Calculated properties

formula  space group  system  experimental value  theory  volume per atom [Å^3/atom]
orthorhombic Sc6Ir5  Immm  -  -  r²SCAN  18
orthorhombic BaSr2O3  Immm  -  -  r²SCAN  19
rhombohedral Ca2Mg3CdNiS7  R3m  -  -  r²SCAN  19
MgZr3Au2NiAl2  Amm2  -  -  BEEF-vdW  19
rhombohedral Zr2BiSb  R3m  under uniaxial strain of -0.75% in the [0001] direction  -  PET-MAD-S 1.6 (machine-learned potential)  26
orthorhombic SrIn3  Cmcm  -  -  r²SCAN  29
monoclinic Na2Cu2ThSe4  C2/m  -  -  r²SCAN  23
orthorhombic MgLuAlO4  Imma  -  -  r²SCAN  12
tetragonal Ta2VCo9  P4/mmm  -  -  r²SCAN  12
tetragonal CaIr3Ga4  P4/mmm  -  -  r²SCAN  18
rhombohedral ordered In0.5Al0.5O  R-3m  -  -  r2SCAN+rVV10  12
orthorhombic RbNaAuSb  Ama2  -  -  r²SCAN  33
monoclinic IrPt2Ga8  C2/m  -  -  r²SCAN  16
monoclinic Ba2VS4  P2_1/m  -  -  r²SCAN  28
orthorhombic AuCuTe  Cmcm  -  -  r²SCAN  23
tetragonal Zr5Mn4Ni  P4/mmm  -  -  r²SCAN  18
rhombohedral Tl6PbBr8  R-3  -  -  r2SCAN+rVV10  35
Y2Si2O7  P43212  -  Y2Si2O7 (C2/m): volume = 12.92 Å³/atom (280 K, diffraction)  HSE  12
monoclinic CuNbO3  C2/m  +3% (100) biaxial strain  unstrained CuNbO3 (C2/m): volume = 13.54 Å³/atom (diffraction)  GGA-PBEsol  14
cubic AgHg4SbSe3  P-43m  -  -  r2SCAN+rVV10  28
monoclinic Mg3RuO5  Cm  -  -  r²SCAN  11
orthorhombic FeCo4Pd5  Pmmm  -  -  PET-OMat-S (machine-learned potential)  13
tetragonal CoPd5Si3  I-4m2  -  -  DFT-LDA  14
otavite (cadmium carbonate)  -  under 1.5 GPa  CdCO3 (R-3c) at ambient pressure: volume = 11.39 Å³/atom (diffraction)  r²SCAN  11